Q: What does hybrid DFT (HSE06) give for TaV(PO4)3 [R3c]?
A: The electronic dielectric constant is 3.30, the n is 1.82, the birefringence δ is 0.053, the below-bandgap Fresnel reflectance is 0.084 and the electronic part of the polarisability (α_el) is 23.9 Å³ per formula unit.

Q: What does PBEsol+DMFT give for Heusler AlCo2Ta?
A: The maximum long-time d-shell magnetic moment in the paramagnetic phase is 0.495 Bohr magnetons and the maximum short-time (τ = 0) d-shell moment is 1.457 Bohr magnetons.

Q: What does r2SCAN+U give for Fe3F8·2H2O [P-1]?
A: The F 2p electron count per atom (filled states) is 5.7 and the F 2p-band center vs. VBM (occupied states) is -5.38 eV.

Q: What does DFT (r2SCAN) give for Y4InN2S [P-6m2]?
A: The average Bader volume of Y is 15.2 Å³, the average Bader volume of In is 36.7 Å³, the average Bader volume of N is 17.0 Å³ and the average Bader volume of S is 25.2 Å³.

Q: What does hybrid DFT (HSE06) give for a (110)-oriented InK2NaSb2 surface [Cmce] (K termination above Sb and In, from the bulk band edges)?
A: The surface electron affinity is 2.64 eV.

Task: estimate the DFT (r2SCAN) result for CoCu2Se4 [C2/m].
Answer: unscreened free-carrier plasma energy ħω_p 3.61 eV, smallest eigenvalue of the unscreened plasma frequency tensor 2.94 eV, lowest plasmon energy ħω_pl 20.59 eV, Q_LSP (−ε′/ε″) at 633 nm 0.40, solar absorptance α_s (opaque) 37 % and visible transmittance T_vis at a film thickness of 10 nm 25 %

Q: What does hybrid DFT (HSE06) give for CeTe2 [P4/nmm]?
A: The largest single-site spin moment (m_max) is 1.023 Bohr magnetons.
In experiments on CeTe2 (P4/nmm), the ordered moment is 0.98 μB (for Ce, neutron powder diffraction).

Task: estimate the hybrid DFT (HSE06) result for Gd on Cu's site in Cu2AlBS4 [I-4] (site 2c at 0 0.5 0.25) (remark: 4f levels left out).
Answer: charge-state transition level (-2/-1) referenced to the VBM 2.81 eV and charge-state transition level (-2/-1) under the CBM 0.19 eV

Q: What does optB88-vdW give for SrZrO3 [Pnma] (+1% biaxial strain in the (001) plane)?
A: The calculated smallest direct gap is 3.759 eV.

Q: What does DFT (r2SCAN) give for Ir6Sc5Zn [Immm]?
A: The ρλ product along the least favorable axis is 16.4 ×10⁻¹⁶ Ω m².

Q: What does DFT (r2SCAN) give for antiperovskite AlCPr3 [Pm-3m]?
A: The C_abs/V of a small sphere in water (400–700 nm) is 16 μm²/μm³ and the C_abs/V of a small sphere in water (700–1350 nm) is 5.9 μm²/μm³.

Task: estimate the DFT (r2SCAN) result for orthorhombic FeMnP.
Answer: elastic stiffness C11 269 GPa, elastic stiffness C12 91.5 GPa, elastic stiffness C13 129 GPa, elastic stiffness C22 321 GPa, elastic stiffness C23 166 GPa and elastic stiffness C33 375 GPa

Q: What does r2SCAN+U shifted to the HSE06 gap give for CoF6Pa [R-3]?
A: The static refractive index n(0) is 1.49, the electronic dielectric constant is 2.22, the n(589 nm) is 1.50, the Δn (long-wavelength limit) is 0.001, the birefringence at 589 nm is 0.001 and the Abbe number V_d is 70.

Task: estimate the r2SCAN with HSE06 band edges result for S-site P (P_S) in AgBS2 [R3c] (18b lattice site, (x, y, z) = (0.13, 0.02, 0.12), growth limit where this defect forms most easily) (remark: further charges may be stable).
Answer: formation energy with the Fermi level at midgap 1.28 eV

Q: What does DFT (r2SCAN) give for Ac2MgMnS6 [P21/c]?
A: The Mn 3d electron count per atom (filled states) is 5.3, the Mn 3d-band center vs. VBM (occupied states) is -3.43 eV, the Ac 6d electron count per atom (filled states) is 1.8, the Ac 5f electron count per atom (filled states) is 0.5, the Ac 5f-band center vs. VBM (occupied states) is -3.16 eV and the S 3p electron count per atom (filled states) is 4.8.

Q: What does DFT (r2SCAN) give for 6H-BaO3Ti?
A: The energy above the hull (EAH) is 8 meV/atom, the crystal binding energy relative to isolated atoms is 6.45 eV/atom and the density ρ is 5.86 g cm⁻³.
Experiment gives it a density of 5.806 g/cm³ (hexagonal).